First-principles data

GdIrZn4 (F-43m) was studied in r²SCAN, where its net moment equals 0.0 μB per atom.
Within AM05+SOC, the Fe-Co-Pd compound Fe3CoPd2 (C2/m, No. 12) is found to have a net moment of 1.7 μB per atom.
Mo3WSe2S6 (P3m1, No. 156) was studied in HSE06+D3, where its net moment equals 0.0 μB per atom.
Within r2SCAN+U, FeTe6O13 (P-1, No. 2) is found to have a net moment of 0.0 μB per atom.
Within r2SCAN+rVV10, C22H24CoN4O8 (P-1, No. 2) is found to have a net moment of 0.1 μB per atom.
Within MGGAC, the rubidium cobalt gallium fluoride RbCoGaF6 (P312, No. 149) is found to have a net moment of 0.3 μB per atom.
MnPd5In2 (Fmmm) was studied in r²SCAN, where its net moment equals 0.0 μB per atom.
Within r²SCAN, the niobium nickel selenide Nb2NiSe4 (C2/m, No. 12) is found to have a net moment of 0.0 μB per atom.
Within r²SCAN, the strontium actinium copper fluoride SrAcCu2F8 (I-4, No. 82) is found to have a net moment of 0.1 μB per atom.
Within B3PW91, alpha-nickel molybdate (C2/m, No. 12) (biaxially strained by +2.4% in the (100) plane, cell otherwise fixed) is found to have a net moment of 0.3 μB per atom.
Within r2SCAN+U, the barium molybdenum fluoride Ba2Mo2F11 (P32, No. 145) is found to have a net moment of 0.3 μB per atom.
Within r²SCAN, CrMnAlB2 (Amm2) is found to have a net moment of 0.0 μB per atom.
Within r2SCAN+rVV10, Eu2CdAs2 (Cmc21) is found to have a net moment of 2.8 μB per atom.
the magnesium scandium tin nitride MgSc2SnN4 (I4/mmm, No. 139) was studied in r²SCAN, where its net moment equals 0.0 μB per atom.
the manganese titanium sulfide MnTi3S6 (R-3, No. 148) was studied in r²SCAN, where its net moment equals 0.3 μB per atom.
Within r2SCANh, the vanadium tungsten oxide VW6O12 (R-3, No. 148) is found to have a net moment of 0.0 μB per atom.
Within r2SCAN+rVV10, YAgTa2Te6 (P3) (remark: the magnetic order is undecided) is found to have a net moment of 0.0 μB per atom.
Within r²SCAN, the rubidium gold sulfide RbAuS (Cmcm, No. 63) is found to have a net moment of 0.0 μB per atom.
the hafnium iron antimonide Hf5FeSb2 (I4/mcm, No. 140) was studied in r²SCAN, where its net moment equals 0.3 μB per atom.
Within r2SCAN+rVV10, the potassium beryllium plutonium chloride KBe2PuCl8 (R-3, No. 148) is found to have a net moment of 0.4 μB per atom.
H4MnAs3NS6 (R3, No. 146) ((0001) biaxial strain, ε = +2.25%) was studied in r2SCAN0, where its net moment equals 0.3 μB per atom.
the La-Ir compound La7Ir3 (P63mc, No. 186) was studied in r²SCAN, where its net moment equals 0.0 μB per atom.
the scandium bismuth selenide Sc2BiSe (P-6m2, No. 187) was studied in r2SCAN+rVV10, where its net moment equals 0.0 μB per atom.
the Zr-Rh-Cd compound ZrRh2Cd (Fm-3m, No. 225) was studied in HSE06, where its net moment equals 0.0 μB per atom.
yavapaiite-type BaMoP2O8 was studied in r2SCAN+U, where its net moment equals 0.0 μB per atom.
Within SCAN, NiYScSiO6 (R3) is found to have a net moment of 0.2 μB per atom.
MnMg2TeO6 (P1, No. 1) (up-up-down magnetic order) was studied in optPBE-vdW, where its net moment equals 0.2 μB per atom.
Ti16NiSi31 (C2) was studied in r²SCAN, where its net moment equals 0.0 μB per atom.
Within r²SCAN, TbAsTe (Pnma, No. 62) (remark: 4f moments left out) is found to have a net moment of 0.0 μB per atom.
Within r2SCAN+rVV10, Ge2WO7 (C2) is found to have a net moment of 0.0 μB per atom.
In experiments on GaMnCo2 (Fm-3m), the saturation moment per atom is 1 μB (L21 full Heusler, single crystal, SQUID magnetometry). Within GGA-PBEsol, Heusler GaMnCo2 (Fm-3m, No. 225) is found to have a net moment of 1.0 μB per atom.
Within r2SCAN+rVV10, the potassium manganese telluride K2MnTe2 (Ibam, No. 72) is found to have a net moment of 0.0 μB per atom.